Crystal & Symmetry & System & Method & Remark & Result & experiment \\
\hline
TiTa$_{2}$Ir & #131 & - & r2SCAN & - & bare plasma frequency ω$_{pl}$ 3.67 eV; √⟨v_F²⟩ 3.82 ×10⁵ m/s; ρ$_{0λ}$ product 15.3 ×10⁻¹⁶ Ω m²; plasma frequency along the direction where it is lowest 3.55 eV; highest plasma frequency ω$_{p}$ in any direction 3.90 eV; ρ$_{0λ}$ along the best axis 13.8 ×10⁻¹⁶ Ω m² & - \\
CoAg2Ni6Cu6 & Fmm2 & - & r2SCAN & - & computed E$_{g}$ 0.00 eV & - \\
C6H5K2NaO7 & P-1 & N on O's site, site 2i at 0.41 0.09 0.2 & DD-RSH-CAM & - & donor level (+/0) above E$_{v}$ 3.99 eV; donor level (+/0) below E$_{c}$ 5.31 eV; acceptor level (0/-) above E$_{v}$ 5.76 eV; acceptor level (0/-) below E$_{c}$ 3.54 eV & - \\
tantalum pentoxide (Ta$_{2}$O$_{5}$) & #59 & +4.5% biaxial strain in the (001) plane, other dimensions held & r2SCAN & - & mean electronic dielectric constant ε$_{∞}$ 5.003; orientationally averaged refractive index in the long-wavelength limit 2.237 & unstrained Ta2O5 (phase not stated): electronic permittivity = 4.84 (from refractive index squared), refractive index = 2.28 (at 400 nm) \\
BeZn$_{3}$Te$_{4}$ & #215 & +1.5% biaxial strain in the (001) plane & BLYP+D3(BJ)-ATM & - & lowest zone-center optical phonon frequency (negative if imaginary) 52.93 cm-1; mean electronic dielectric constant ε$_{∞}$ 8.421; orientationally averaged refractive index in the long-wavelength limit 2.902; optical anisotropy Δn (n$_{e}$ − n$_{o}$) -0.035 & - \\
Ca2Zn2P3 & C2/m & holes & r2SCAN with spin–orbit coupling & The undoped crystal's own electrons and holes change the coefficient by 10 μV/K or more up to 10¹⁸ per cm³ at 600 K and up to 10¹⁹ at 900 K, and the second set's often at heavier doping and lower temperature too. Those values hang on the gap, and on giving electrons and holes the same relaxation time. r2SCAN usually makes a gap too narrow. HSE06 gives these bands a gap of 0.98 eV & maximum PF/τ at 300 K 7.9 ×10¹⁰ W/(m K² s); maximum PF/τ at 600 K 16 ×10¹⁰ W/(m K² s); maximum PF/τ at 900 K 22 ×10¹⁰ W/(m K² s) & - \\
SnTa$_{2}$O$_{6}$ & #60 & - & HSE06 & - & computed E$_{g}$ 3.81 eV & - \\
Cs$_{2}$SrI$_{2}$Cl$_{2}$ & #139 & - & r2SCAN+rVV10 shifted to the HSE06 gap & - & photon energy at which the direct absorption coefficient reaches 1 μm⁻¹ 5.31 eV; computed optical absorption onset relative to E$_{g}$ 0.04 eV; photon energy at which the direct absorption coefficient reaches 10 μm⁻¹ 5.85 eV; α$_{dir}$(589 nm) 0.00 per μm; maximum theoretical PV efficiency for a 0.5-micrometer-thick absorber (direct absorption only) 0.0 % & - \\
hexagonal lithium peroxide & #194 & -4.5% biaxial strain in the (10-10) plane, other dimensions held & QSGW & - & computed E$_{g}$ 7.73 eV & unstrained LiO (P63/mmc): optical gap = 3.0 eV (powder, 295 K, UV/Vis diffuse reflectance) \\
WTe3Se8 & R-3m & - & r2SCAN+rVV10 & without LO-TO splitting & ω$_{max}$(Γ) 216 cm-1 & - \\
Mn$_{3}$NiPt$_{4}$ & #65 & - & r2SCAN & - & elastic constant C$_{44}$ 127 GPa; elastic constant C$_{55}$ 119 GPa; elastic constant C$_{66}$ 112 GPa & - \\
TaRhGe & Pnma & - & HSE06 with spin–orbit coupling & - & thermopower S (undoped, c direction, 300 K) 10 μV/K; thermopower S (undoped, c direction, 600 K) 8 μV/K; thermopower S (undoped, c direction, 900 K) 4 μV/K & - \\
CaCrTeO$_{6}$ & #163 & - & r2SCAN & - & linear pressure coefficient of E$_{g}$ -4.8 meV/GPa; computed hydrostatic deformation potential of the gap (dE_g/dlnV) 0.49 eV; computed slope of the minimum direct gap vs. ln(V/V$_{0}$) 0.36 eV; d(log moment)/d(log volume) 0.22; inverse volume compressibility 102 GPa & - \\
Hf$_{2}$RuAu & #123 & - & r2SCAN & - & wavelength at the reflectance minimum 420 nm; R at the reflectance dip 38 % & - \\
Ga$_{2}$F$_{3}$ & #12 & - & G0W0+BSE & - & E$_{b}$ (lowest direct exciton) 0.539 eV; energy of the lowest optically active exciton 4.026 eV; reflectivity at 589 nm 12.24 %; real refractive index (589 nm) 2.077 & - \\
Cd$_{4}$Pd$_{2}$GaAl & #187 & +2.4% biaxial strain in the (0001) plane, other dimensions held & PBEsol & - & electronic density of states near the Fermi level (within about 0.2 eV) 0.246 states/eV per atom; average in-plane stress (σ$_{xx}$ + σ$_{yy}$)/2 (tensile > 0) 5.535 GPa & - \\